Calculated properties

compound & symmetry & system & functional & remark & volume [Å³ per atom] & measured \\
\hline
Zn3SSe2 & I-4m2 & +1.6% biaxial strain in the (001) plane & GGA-PBEsol & - & 21.5 & - \\
C$_{9}$H$_{11}$ClFNPd & P-1, No. 2 & - & r2SCAN+rVV10 & - & 9.8 & volume 10.17 Å³/atom (110 K, diffraction) \\
zirconyl oxalate (ZrO(C$_{2}$O$_{4}$)) & C2/c, No. 15 & - & r2SCAN+rVV10 & - & 13.9 & - \\
Zr$_{5}$Se$_{8}$Te$_{2}$ & P3m1, No. 156 & (0001) plane strained biaxially by -2% & r2SCAN+rVV10 & - & 25.9 & - \\
Rb2AuCl & Fm-3m & - & rSCAN & - & 32.9 & - \\
cadmium germanium nitride (CdGeN$_{2}$) & Pna2$_{1}$, No. 33 & - & HSE & - & 13.1 & - \\
CaAg6F8 & R-3 & - & r²SCAN & - & 14.6 & - \\
marcasite-type RuTe2 & Pnnm & no spin & r²SCAN & - & 23.1 & RuTe2 (Pnnm): volume 22.66 Å³/atom (diffraction) \\
Ti$_{2}$CoAu & P4/mmm, No. 123 & - & MACE-MPA-0 (machine-learned potential) & doubtful: it relaxed to a cell whose proportions differ from the given one's by over 8% & 15.1 & - \\
SrSc$_{2}$Te$_{4}$ & Pnma, No. 62 & - & r2SCAN+rVV10 & - & 30.6 & - \\
NbPt$_{9}$Cu$_{2}$ & P4/mmm, No. 123 & - & r²SCAN & - & 14.8 & - \\
Au$_{2}$ZnAl$_{2}$ & Pmmn, No. 59 & - & r²SCAN & - & 17.2 & - \\